First-principles data

| crystal | space group | case | measured | functional | remark | result |
|---|---|---|---|---|---|---|
| C₁₆H₁₂O | P1̄ | - | - | r2SCAN+rVV10 | - | C11 16.2 GPa; C12 7.8 GPa; C13 9.0 GPa; C22 26.9 GPa; C23 2.2 GPa; C33 22.6 GPa |
| Mg₂VO₃(PO₄) | Cm | - | - | r2SCAN meta-GGA | - | energy above hull (E_hull) 8 meV per atom; cohesive energy of the solid 5.62 eV per atom; ρ 3.24 g/cm3 |
| SrHfSiO₅ | C2/c | n-type carriers | - | r2SCAN with spin–orbit coupling | - | S at carrier concentration 1e+18 cm⁻³ and T = 600 K -572 uV/K; S at carrier concentration 1e+19 cm⁻³ and T = 600 K -376 uV/K; S at carrier concentration 1e+20 cm⁻³ and T = 600 K -193 uV/K; S at carrier concentration 1e+21 cm⁻³ and T = 600 K -81 uV/K |
| LiY2AuO2Te2 | P-4m2 | +2.4% uniaxial strain along [100] | - | HSE06 hybrid DFT | without LO-TO splitting | highest phonon wavenumber at q = 0 (without LO–TO splitting) 470 cm^-1 |
| Zr6Sn2P | P-62m | - | - | r2SCAN meta-GGA | - | perceptual lightness L* 76; CIE 1976 a* coordinate 7; CIELAB yellow-blue coordinate b* 7; chroma in the CIE L*a*b* colour space 10 |
| CaCuP | P6̄m2 | - | - | r2SCAN meta-GGA | - | Fermi-level DOS projected onto Ca 3d orbitals (per eV per Ca atom) 0.34; Fermi-level DOS projected onto Cu 3d orbitals (per eV per Cu atom) 0.081; Fermi-level DOS projected onto P 3p orbitals (per eV per P atom) 0.16 |
| MgCoSb | P4/nmm | - | - | r2SCAN meta-GGA | metallic, and in good metals electrons carry most of the heat | K/μ 1.81; longitudinal sound velocity v_L 4.70 km/s; S-wave velocity V_S 2.65 km/s; average sound velocity 2.95 km/s; T_D 334 K; minimum lattice thermal conductivity 0.81 W/m·K |
| FeCoIrAl | F4̄3m | - | - | r2SCAN meta-GGA | - | C11 297 GPa; C12 181 GPa; C44 145 GPa |
| LuY₇O₁₂ | I2₁2₁2₁ | at 300 K | - | r2SCAN meta-GGA | - | lattice thermal conductivity (κ_l) along [100] 10 W/m·K; κ_L along b 10 W/m·K; κ_L along c 10 W/m·K |
| RbPuO(AsO₄) | C2/c | - | - | r2SCAN meta-GGA | - | μ_0M_s 0.35 T |
| Ti₈Rh₃Pd | P4/mmm | - | - | r2SCAN meta-GGA | - | unscreened free-electron (Drude) plasma energy 3.61 eV; smallest eigenvalue of the unscreened plasma frequency tensor 2.54 eV; first (lowest) plasmon energy 11.23 eV; solar absorptance of an opaque sample 39 %; daylight transmittance of a 10 nm film 15 %; hyperbolic bandwidth 0.00 eV |
| BaHf(PO4)2 | C2/m | - | - | r2SCAN meta-GGA | - | shear modulus 38.0 GPa; Young's modulus 95.1 GPa; Poisson's ratio (μ) 0.25; ρ 4.70 g/cm3; B 54.3 GPa; universal anisotropic index 1.1 |
| C₁₂H₈Br₂GeN₂ | C2/c | - | - | r2SCAN+rVV10 | - | effective mass m_n* for electrons 5° away from the c axis 1.6 m0; effective mass of conduction electrons along a direction inclined 5° to the reciprocal lattice vector a* 4.5 m0; electron m* (∥ b) 42 m0 |
| Zr₃RhZn₂ | P4/mmm | - | - | r2SCAN meta-GGA | - | unscreened free-electron (Drude) plasma energy 3.43 eV; smallest eigenvalue of the unscreened plasma frequency tensor 2.79 eV; first (lowest) plasmon energy 15.09 eV; −ε′/ε″ (633 nm) 0.27; solar absorptance of an opaque sample 41 %; daylight transmittance of a 10 nm film 25 % |
| K₃TaTe₂S₂ | Fmm2 | - | - | r2SCAN+rVV10 shifted to the HSE06 gap | - | calculated absorption onset energy minus bandgap 0.02 eV; direct absorption edge (α = 10 μm⁻¹) 2.98 eV; absorption coefficient at 589 nm from direct transitions 0.00 per μm; theoretical maximum power conversion efficiency of a 0.5 μm thick solar cell from direct absorption 14.4 % |
| NiCu₃ | Cmmm | - | - | r2SCAN meta-GGA | - | mean coefficient of linear thermal expansion at 1000 K 14.5 ppm/K |
| Au₈Zn₂Al | C2/m | - | - | r2SCAN meta-GGA | - | Im ε_inter at ħω = 0.5 eV 102; Im ε_inter at ħω = 0.75 eV 54; Im ε_inter at ħω = 1 eV 37; Im ε_inter at ħω = 1.25 eV 28; Im ε_inter at ħω = 1.5 eV 21; Im ε_inter at ħω = 2 eV 13 |
| amorphous Ge₀.₂₂Sb₀.₃₁Se₀.₄₇ | - | - | - | r2SCAN+rVV10 | a learned potential made the glass; this method failed its lab check; its conductivities tend to be low | Allen-Feldman thermal conductivity at 100 K 0.147 W/m·K; Allen-Feldman thermal conductivity at 150 K 0.155 W/m·K; Allen-Feldman thermal conductivity at 200 K 0.158 W/m·K; Allen-Feldman thermal conductivity at 250 K 0.160 W/m·K; Allen-Feldman thermal conductivity at 400 K 0.162 W/m·K; Allen-Feldman thermal conductivity at 500 K 0.162 W/m·K |
| NaLi6TaO6 | R-3m | - | - | r2SCAN meta-GGA | - | principal component of the electric field gradient at the oxygen site 1.91 ×10²¹ V/m²; quadrupole asymmetry parameter for oxygen 0.51; O NQCC (absolute value) 1.18 MHz; O NQR frequency ν_NQR (highest line) 0.338 MHz |
| PtGe | P3m1 | - | PtGe (Pnma): volume = 16.08 Å³/atom (diffraction) | vdW-DF3-opt1 | - | volume per atom 18.6 Å³ per atom |
| CoFe₅ | Amm2 | +1.6% uniaxial strain along [100] | - | PBEsol+DMFT | - | max. long-lived d moment (PM state) 0.554 μB; largest instantaneous d-shell magnetic moment 1.925 μB; quasiparticle mass enhancement 1.640 |
| BaSrHgSb₂ | Cmc2₁ | - | - | r2SCAN meta-GGA | - | frequency of the lowest Γ-point optical mode (negative values denote imaginary frequencies) 32.07 cm^-1 |
| amorphous Ga₀.₂₇Ge₀.₀₅Te₀.₄₇Se₀.₂₁ | - | - | - | r2SCAN+rVV10 | a learned potential made the glass; this method failed its lab check; its conductivities tend to be low | Allen-Feldman thermal conductivity at 600 K 0.141 W/m·K |
| Ga₆As₃P₂Sb | Cm | - | - | LC-ωPBE | - | calculated energy band gap 5.11 eV |